Computed values

Q: What does DFT (PBEsol) give for GaAl$_{2}$B$_{2}$N$_{5}$ in Imm2, orthorhombic?
A: The polycrystalline shear wave velocity is 6.218 km/s and the Debye temperature derived from elastic moduli is 1001 K.

Task: estimate the r2SCAN meta-GGA result for the XPS Pd 3d signal of B19 TiPd in Pmma, orthorhombic (reference: palladium, in space group 225).
Answer: binding energy relative to the Fermi level 336.74 eV, BE shift 1.66 eV, initial-state shift 1.19 eV and relaxation contribution to the binding energy shift 0.47 eV

Q: What does HSE06 hybrid DFT give for BiB$_{3}$O$_{6}$ in Pca2$_{1}$, orthorhombic?
A: The calculated direct band gap is 5.46 eV, the calculated E$_{g}$^SOC is 4.29 eV and the calculated lowest direct energy gap with spin–orbit effects is 4.34 eV.
In experiments on BiB3O6 (C2), the band gap is 4.55 eV (single crystal).

Q: What does r2SCAN meta-GGA give for dolomite-type CdMgC$_{2}$O$_{6}$ in R-3, rhombohedral (remark: doubtful)?
A: The harmonic mean of the directional hole effective masses is 2.742 mₑ.

Task: estimate the HSE06+D3 result for ZrS3 in Cmcm.
Answer: maximum first-shell bond length around zirconium 2.713 Å

Task: estimate the r2SCAN+rVV10 result for C$_{12}$H$_{20}$Cl$_{2}$N$_{2}$O$_{2}$Pd in P2$_{1}$, monoclinic.
Answer: formation energy relative to the convex hull 197 meV/atom, cohesive energy (E$_{coh}$) 4.39 eV/atom and crystallographic density D$_{x}$ 1.78 g/cm3

Q: What does HSE06 with spin–orbit coupling give for a Si/Ge heterostructure, (110) orientation, at the in-plane lattice constant of Si$_{0.5}$Ge$_{0.5}$?
A: The barrier height for electrons going from the first layer to the second layer is 0.392 eV, the barrier height for holes going from the first layer to the second layer is -0.819 eV, the calculated E$_{g}$(first layer) is 0.975 eV and the calculated E$_{g}$(second layer) is 0.548 eV.
Experiment gives the interface of Si with Ge a conduction band offset of 0.15 eV (in size, electron affinity difference from n-n heterojunction barriers, current density) and a valence band offset of 0.2 eV (Ge's edge is the higher, (111) face, thin Ge overlayer on (111) Si, varies with sample preparation, probably not pseudomorphic, photoemission spectroscopy).

Q: What does HSE06 with spin–orbit coupling give for holes in antifluorite Li2Te in Fm-3m?
A: The Seebeck coefficient at 900 K and a carrier concentration of 1e+18 cm⁻³ is 667 uV/K, the Seebeck coefficient at 900 K and a carrier concentration of 1e+19 cm⁻³ is 469 uV/K, the Seebeck coefficient at 900 K and a carrier concentration of 1e+20 cm⁻³ is 276 uV/K and the Seebeck coefficient at 900 K and a carrier concentration of 1e+21 cm⁻³ is 118 uV/K.

Q: What does r2SCAN+rVV10 give for CuAlP$_{2}$S$_{6}$ in R3, rhombohedral (at a temperature of 300 K)?
A: The frequency at 50% cumulative lattice thermal conductivity for 100 nm grains is 61 cm^-1 and the frequency at 90% cumulative lattice thermal conductivity for 100 nm grains is 109 cm^-1.

Task: estimate the r2SCAN meta-GGA result for MgTi2FeIr2Al2 in P-4m2.
Answer: mean atomic spin moment of iron including its induced spin density 1.86 μB

Task: estimate the r2SCAN+rVV10 result for RuSb$_{2}$(110) covered by ScPt$_{3}$(110) (remark: this method failed a lab check: work of separation).
Answer: ideal work of separation (W$_{sep}$) 2.99 J m-2

Task: estimate the HSE06 with spin–orbit coupling result for hole-type charge carriers in CoSc$_{7}$Cl$_{12}$ (cobalt scandium chloride) in R-3, rhombohedral.
Answer: Seebeck coefficient at 600 K and a carrier concentration of 1e+18 cm⁻³ 481 uV/K, Seebeck coefficient at 600 K and a carrier concentration of 1e+19 cm⁻³ 523 uV/K, Seebeck coefficient at 600 K and a carrier concentration of 1e+20 cm⁻³ 363 uV/K and Seebeck coefficient at 600 K and a carrier concentration of 1e+21 cm⁻³ 164 uV/K